Simulation summary

With mTASK, we obtain for L12-ordered CoPt₃ (-1% biaxial strain in the (110) plane) a net magnetic moment μ of 0.78 μB/atom. When unstrained Co0.25Pt0.75 (Pm-3m) is measured, the saturation moment per atom is 0.7 μB.

With DFT-r2SCAN, we obtain for a (010) slab of LaRu₂B₂ (about 9 Å thick, with Ce for the outermost La) a net magnetic moment μ of 0.13 μB/atom.

With r²SCAN+rVV10, we obtain for manganese disulphide in P3̄m1 a net magnetic moment μ of 0.00 μB/atom.

Calculations on Ti₂CrIr₂NiGa₂ in P4̄m2 with DFT (LDA) yield a net magnetic moment μ of 0.11 μB/atom.

Calculations on KLiMnS2 in I-4m2 with DFT-r2SCAN yield a net magnetic moment μ of 0.00 μB/atom.

With r²SCAN+rVV10, we obtain for Rb₃UNp₂S₆ in C2/m a net magnetic moment μ of 0.92 μB/atom.

With r²SCAN+U, we obtain for K₃TiF₆ in P1̄ a net magnetic moment μ of 0.10 μB/atom.

With DFT-r2SCAN, we obtain for Co2ZrSn in P63/mmc a net magnetic moment μ of 0.00 μB/atom. As measured, Co2ZrSn (Fm-3m) has a saturation moment per atom of 0.4525 μB.

Calculations on MoCrGaC in P6₃mc with DFT-r2SCAN yield a net magnetic moment μ of 0.00 μB/atom.

With r²SCAN+rVV10, we obtain for Pt₄CuSb₃ in P1 a net magnetic moment μ of 0.00 μB/atom.

With r²SCAN+U, we obtain for BaV(SO₄)₂ in R3̄ a net magnetic moment μ of 0.25 μB/atom.

With r²SCAN+rVV10, we obtain for LaAcI5 in P21/m a net magnetic moment μ of 0.00 μB/atom.

Calculations on LuCr₂Ga₂ in I4/mmm with DFT-r2SCAN yield a net magnetic moment μ of 0.00 μB/atom.

With r²SCAN+rVV10, we obtain for Ba7SbS5 in Cmcm a net magnetic moment μ of 0.07 μB/atom.

With r²SCAN+rVV10, we obtain for C8H16Cl6O5Re2 in P-1 a net magnetic moment μ of 0.00 μB/atom.

Calculations on SbS2 in P-1 with r²SCAN+rVV10 yield a net magnetic moment μ of 0.00 μB/atom.